When polar orthorhombic zirconium oxide is calculated with r2SCAN, the ε∞ (r2SCAN) is 5.04. In the lab, ZrO2 (phase not stated) shows an electronic permittivity of 4.8 (refractive index squared). We ran r2SCAN on cubic barium metastannate and found that its ε∞ (r2SCAN) is 4.31. When BaSnO3 (Pm-3m) is measured, the electronic permittivity is 4.3 (cubic perovskite, single crystal, 300 K, spectroscopic ellipsometry). When ordered ZnTe0.5Se0.5 (R3m, #160) is calculated with r2SCAN, the ε∞ (r2SCAN) is 7.22. We ran r2SCAN on marcasite-type ruthenium diarsenide and found that its ε∞ (r2SCAN) is 19.31. When AlV3O9 (C2/c, #15) is calculated with r2SCAN, the ε∞ (r2SCAN) is 3.71. We ran r2SCAN on titanium(IV) oxide (Pn-3m, #224) and found that its ε∞ (r2SCAN) is 5.21. Experimentally, TiO2 (P42/mnm) has an electronic permittivity of 6.34 (average over crystal directions).